Calculated properties

Q: What does r2SCAN+rVV10 shifted to the HSE06 gap give for hexagonal Ce2At3Br3 (P-6)?
A: The optical absorption edge at 1 μm⁻¹ (direct transitions only) is 3.27 eV, the calculated optical absorption onset relative to Eg is 0.03 eV, the optical absorption edge at 10 μm⁻¹ (direct transitions only) is 4.14 eV, the 589 nm absorption coefficient due to k-conserving transitions is 0.00 per μm and the theoretical maximum power conversion efficiency of a 0.5 μm thick solar cell from direct absorption is 0.6 %.

Q: What does HSE06 give for RhSn2 (Cmce)?
A: The calculated electronic band gap is 0.00 eV.
Experiment gives RhSn2 (C16, I4/mcm) a band gap of 0 eV (a metal, no gap).

Task: estimate the HSE06 result for monoclinic C11H21N3 (Cc).
Answer: calculated electronic band gap 4.51 eV

Q: What does r2SCAN+rVV10 with HSE06 band edges give for F on S's site in RbNaS (P4/nmm)?
A: The ZPL for capture of a valence-band hole (initial charge state 0) is 2.72 eV, the relaxation energy E_rel (hole capture, initial charge 0) is 0.61 eV, the mean phonon energy ħω for hole capture at q = 0 is 25 meV, the HR factor S, lower limit (h⁺ capture, charge state 0) is 24.9, the classical hole capture barrier from the configuration coordinate diagram (initial charge 0) is 1.83 eV and the PL peak position for radiative hole capture by the 0 charge state is 2.11 eV.

Task: estimate the r2SCAN+rVV10 result for monoclinic CoMo6Te6 (C2/m).
Answer: density ρ 7.39 g/cm³, energy above the convex hull of competing phases 35 meV/atom, E_coh per atom 4.51 eV/atom and electronic density of states at the Fermi level N(EF) 0.35 per eV per atom

Task: estimate the r2SCAN result for huanzalaite (magnesium tungstate) (under biaxial strain of +2% in the (001) plane, other dimensions fixed).
Answer: calculated electronic band gap 3.76 eV
When unstrained MgWO4 (P2/c) is measured, the band gap is 4.95 eV (77 K, excitation threshold of thermally stimulated luminescence).

Q: What does B3LYP give for ZrMo2 Laves phase?
A: The formation enthalpy is -0.16 eV/atom.
When it is measured, the formation enthalpy is -17.4 kJ/mol, or -0.06011 eV/atom (powder, high-temperature direct synthesis calorimetry).

Task: estimate the r2SCAN with spin–orbit coupling result for tetragonal Fe2CoRh (P4/mmm).
Answer: orbital moment per Co atom (M ∥ c) 0.057 Bohr magnetons and orbital moment of Co for a-axis magnetisation 0.057 Bohr magnetons

Q: What does r2SCAN give for orthorhombic Mn4OsGe (Cmmm)?
A: The a-axis length is 3.968 Å, the unit-cell parameter b is 10.70 Å, the lattice parameter c is 3.929 Å, the density ρ is 9.611 g/cm³, the mean nearest-neighbour distance is 2.644 Å and the average distance from Ge to its 12 nearest neighbors is 2.700 Å.

Q: What does r2SCAN give for orthorhombic Cr2MnGeN (Pmm2)?
A: The elastic tensor component C11 is 220 GPa, the elastic tensor component C12 is 50.0 GPa, the elastic tensor component C13 is 44.4 GPa, the elastic tensor component C22 is 223 GPa, the elastic tensor component C23 is 65.5 GPa and the elastic tensor component C33 is 228 GPa.

Task: estimate the r2SCAN result for BaBi2O6 (P-31m).
Answer: single-axis rms displacement u_rms (Ba, 0 K) 0.040 Å, single-axis rms displacement u_rms (Bi, 0 K) 0.030 Å and single-axis rms displacement u_rms (O, 0 K) 0.061 Å

Q: What does r2SCAN+rVV10 give for monoclinic C8H10Br2 (C2/c)?
A: The shortest C–H bond length is 1.08 Å, the NN C–C separation is 1.33 Å and the shortest C–Br bond length is 1.94 Å.